Calculated properties

According to r2SCAN, Fe₆IrGe (R3̄m) has a magnetization M of 2.17 μ_B/atom.
According to r2SCAN, Y₆ZnSe₂S₃ (C2/m) has a volume per atom of 22.8 A^3/atom.
At the PBEsol+U level, ZnAl₂Se₄ (P4̄2m) (+1.5% axial strain in the [110] direction) shows a volume per atom of 23.6 A^3/atom. Experiment gives unstrained ZnAl2Se4 (I-4) a volume of 23.58 Å³/atom (diffraction).
At the r2SCAN level, MnPt₆In (P4/mmm) shows a ΔHf of -0.47 eV/atom.
At the r2SCAN level, LaPdPtGa (P3̄m1) shows a mean Bader charge on lanthanum atoms of 1.61 e, a mean Bader charge on palladium atoms of -0.79 e, a mean Bader charge on platinum atoms of -1.18 e and a mean Bader charge on gallium atoms of 0.36 e.
At the CHGNet 0.3.0 (machine-learned potential) level, CsKH₂I₄ (I422) (under an applied pressure of 2 GPa) shows a wavenumber of the lowest-lying optical phonon at the Brillouin zone centre (negative if imaginary) of -1017 cm^-1.
According to LDA, CdPb2SnTe4 (P2/m) has a ΔHf of -0.32 eV/atom.
According to r2SCAN+rVV10 with HSE06 band edges, V_Te in CdZn₄Te₄Se (Imm2) (Wyckoff position 4d (0, 0.1, 0.28), growth conditions most favorable for the defect) has a formation energy in the +2 charge state with the Fermi level at the valence band maximum of 0.61 eV, a formation energy in the +1 charge state with the Fermi level at the valence band maximum of 1.71 eV, a formation energy in the 0 charge state with the Fermi level at the valence band maximum of 2.06 eV, a formation energy in the -1 charge state with the Fermi level at the valence band maximum of 3.88 eV and a formation energy in the -2 charge state with the Fermi level at the valence band maximum of 5.25 eV.
According to r2SCAN+U, NiNbO3 (P-1) has a maximum local magnetic moment of 1.67 μB, a net magnetization of 0.00 T and a magnetic energy difference ΔE = E_other − EFM (lowest-energy other order) of -9 meV per magnetic atom.
At the r2SCAN level, Mg₂AgAu₉ (P4/mmm) shows a computed electronic band gap of 0.00 eV.
According to r2SCAN, Ti10Sn6Si (P-31m) has a bulk modulus B0 of 117 GPa.
At the r2SCAN level, Y3MgIr2 (P4/mmm) shows an imaginary part of the interband dielectric function at 0.5 eV of 91, an imaginary part of the interband dielectric function at 0.75 eV of 39, an imaginary part of the interband dielectric function at 1 eV of 30, an imaginary part of the interband dielectric function at 1.25 eV of 21, an imaginary part of the interband dielectric function at 1.5 eV of 14 and an imaginary part of the interband dielectric function at 2 eV of 9.6.
At the r2SCAN level, ScB12 on Si(001) shows an interfacial energy γ of 1.73 J m⁻².
At the r2SCAN level, Sr3Si4 (Immm) shows a Sr 4d partial density of states at the Fermi level per eV per Sr atom of 0.63 and a Si 3p partial density of states at the Fermi level per eV per Si atom of 0.29.
According to r2SCAN, Fe₂CoIr₉ (P4/mmm) has a maximum spin moment within an atomic sphere of 3.24 μB.
According to r2SCAN+rVV10 shifted to the HSE06 gap, Tl2CdSiSe4 (I-42m) has an ordinary index no at 589 nm (E ⊥ c) of 3.35 and a refractive index along the c axis at 589 nm of 3.28.
At the r2SCAN level, Cr₂₃C₆ (Fm3̄m) shows a colour parameter L* of 80, a CIELAB a* of 0.00, a b* value of -1 and a chroma C* of 1.
According to HSE06, interstitial V in LaV2O6(IO3) (Pbcm) (remark: further charges may be stable) has an E(+5/+4) - E_VBM of 0.83 eV, an E_CBM - E(+5/+4) of 3.13 eV, an E(+4/+3) - E_VBM of 1.75 eV, an E_CBM - E(+4/+3) of 2.20 eV, an E(+3/+1) - E_VBM of 2.17 eV and an E_CBM - E(+3/+1) of 1.78 eV.
At the r2SCAN level, NiPtZn₆ (Fmmm) shows an imaginary part of the interband dielectric function at 3 eV of 11 and an imaginary part of the interband dielectric function at 5 eV of 8.8.
At the r2SCAN level, LaAuGa₆ (P4/mmm) ((001) in-plane biaxial strain of -1.5%) shows a strain along the (001) plane normal of 1.389 %.
According to r2SCAN+U, alpha-NaCoO₂ (T = 300 K) has a median mean free path Λ of thermal energy carriers of 51 nm, a median heat-carrier speed of 4.3 km/s and a median τph (heat carriers) of 10 ps.
At the r2SCAN+rVV10 level, the Mössbauer hyperfine parameters of 121Sb in Cs₂GaSb₂ (Pnma) shows a mean IS (vs. InSb) of -0.01 mm/s.
At the r2SCAN level, YCo4Ga (F-43m) (-3% uniaxial strain along [001]) shows a wavenumber of the lowest-lying optical phonon at the Brillouin zone centre (negative if imaginary) of 103.1 cm^-1.
According to HSE06, Pb2CrUO6 (C2/m) has a computed smallest valence-to-conduction band separation at the same k-point of 2.91 eV.
According to r2SCAN+SOC, orthorhombic Ca₂Si (remark: The undoped crystal's own electrons and holes change the coefficient by 10 μV/K or more up to 10¹⁸ per cm³ at 600 K and up to 10¹⁹ at 900 K, and the second set's often at heavier doping and lower temperature too. Those values, of which some even have their sign reversed, hang on the gap, and on giving electrons and holes the same relaxation time. r2SCAN usually makes a gap too narrow. HSE06 gives these bands a gap of 0.71 eV) has an undoped conductivity σ along lattice vector a divided by scattering time τ at 300 K of 5.9e-05 ×10¹⁸ per Ω m s, an undoped conductivity σ along lattice vector a divided by scattering time τ at 600 K of 0.027 ×10¹⁸ per Ω m s, an undoped conductivity σ along lattice vector a divided by scattering time τ at 900 K of 0.28 ×10¹⁸ per Ω m s, a σbb/τ at zero doping and T = 300 K of 7.6e-05 ×10¹⁸ per Ω m s, a σbb/τ at zero doping and T = 600 K of 0.037 ×10¹⁸ per Ω m s and a σbb/τ at zero doping and T = 900 K of 0.37 ×10¹⁸ per Ω m s.
According to HSE06, SrPd₂S₄ (P2₁/m) has an electronic contribution to the dielectric constant of 7.84, an index of refraction (n) of 2.80, an optical birefringence of 0.275, a reflectance in the transparent region below the gap of 0.224 and an electronic polarizability of 24.7 Å³ per formula unit.
According to r2SCAN+rVV10, RbZnCl₃ (Cmc2₁) has an electron effective mass m* of 0.44 mₑ.
According to r2SCAN, Ca2Zn6Sn3 (P-62m) has a volume per atom of 21.6 A^3/atom.
At the r2SCAN level, chalcopyrite AgGaSe₂ shows an average linear thermal expansivity at T = 300 K of 6.9 ppm/K, an average linear thermal expansion coefficient between 300 and 1000 K of 7.4 ppm/K, a fully quasi-harmonic thermal expansion coefficient at 300 K of 7.3 ppm/K, a mode-averaged Grüneisen parameter ⟨γ⟩ at T = 300 K of 0.74, a (∂P/∂T)_V at 300 K of 1.2 MPa/K and a zero-point volume expansion of 0.37 % of volume. Experimentally, it has a linear thermal expansion coefficient of 6.5 10⁻⁶/K (chalcopyrite, 301 K, average over axes, X-ray powder diffraction).
At the r2SCAN level, the Ge₃C₂(1 1 0) surface (Imm2) (8.1 Å thick film) shows a mean distance to the closest neighbouring atom of 2.018 Å, a geometric slab thickness excluding atomic radii of 8.197 Å and a closest atom–atom distance of 1.908 Å.
At the EAM (force field) level, Cu2Co (P-3m1) (remark: without LO-TO splitting) shows a top zone-centre optical mode of 246 cm^-1.
At the PBEsol level, Y₆ScInN₈ (P2/m) (-1.6% axial strain in the [100] direction) shows a volume per atom of 13.6 A^3/atom.